Within r2SCAN meta-GGA, Ca6Cu2Sn7 (C2/m) is found to have a rms displacement along one axis at 0 K (Ca) of 0.055 Å, a rms displacement along one axis at 0 K (Cu) of 0.050 Å and a rms displacement along one axis at 0 K (Sn) of 0.041 Å.
La on Ca's site in CaZn2As2 (P-3m1) (in the growth that favours it most) was studied in r²SCAN with HSE06 band edges, where its formation energy with Fermi level at valence band top (charge +1) equals -0.36 eV and its formation energy with Fermi level at valence band top (charge 0) equals 0.91 eV.
RbYFeBr6 (C2) was studied in r²SCAN+U+rVV10 shifted to the HSE06 gap, where its onset of direct absorption at 1 per μm equals 4.24 eV, its calculated onset above band gap equals 0.41 eV, its onset of direct absorption at 10 per μm equals 5.09 eV, its direct absorption at 589 nm equals 0.00 per μm and its efficiency of an ideal solar cell 0.5 μm thick by direct absorption equals 0.0 %.
Au12Ge (Im-3) was studied in r2SCAN meta-GGA, where its interband ε2 (3 eV) equals 8.5 and its interband ε2 (5 eV) equals 5.6.
La4SnSbS2 (P2/m) was studied in r²SCAN+rVV10, where its field gradient Vzz (Sb) equals 2.65 ×10²¹ V/m², its field gradient's asymmetry (Sb) equals 0.43, its quadrupole coupling size (Sb) equals 34.8 MHz and its highest NQR line (Sb) equals 10.1 MHz.
Within r2SCAN meta-GGA, CdZn4Se4Te (Imm2) is found to have a mean electron effective mass of 0.11 electron masses.
Within r²SCAN+rVV10, BaSrCa2Se4 (P2/m) is found to have an elastic constant (C44) of 38.9 GPa, an elastic constant (C55) of 39.0 GPa, an elastic constant (C66) of 29.7 GPa, an elastic constant (C15) of -10.7 GPa, an elastic constant (C25) of 10.8 GPa and an elastic constant (C35) of 0.1 GPa.
MgZr(PO4)2·4H2O (P-1) was studied in r2SCAN meta-GGA, where its volume equals 9.8 Å³ per atom. As measured, it has a volume of 9.85 Å³/atom (diffraction).
Interstitial Be in BeSeO3·H2O (P212121) (in the growth that favours it most) was studied in r²SCAN with HSE06 band edges, where its formation energy with Fermi level at valence band top (charge 0) equals 3.89 eV and its formation energy with Fermi level at valence band top (charge -1) equals 8.10 eV.
Within r2SCAN meta-GGA, the (211) surface of Os3Ge7 (Im-3m) is found to have a surface energy of 1.25 J/m².
The Ti(Zr)–Sr(Zr) complex in monoclinic zirconia was studied in r2SCAN meta-GGA (remark: the host may rearrange around Sr_Zr–Ti_Zr(0)), where its transition level above valence band (0/-2) equals 0.66 eV.
AgPd2AuO4 (P2/m) was studied in r2SCAN meta-GGA, where its bulk modulus equals 145 GPa.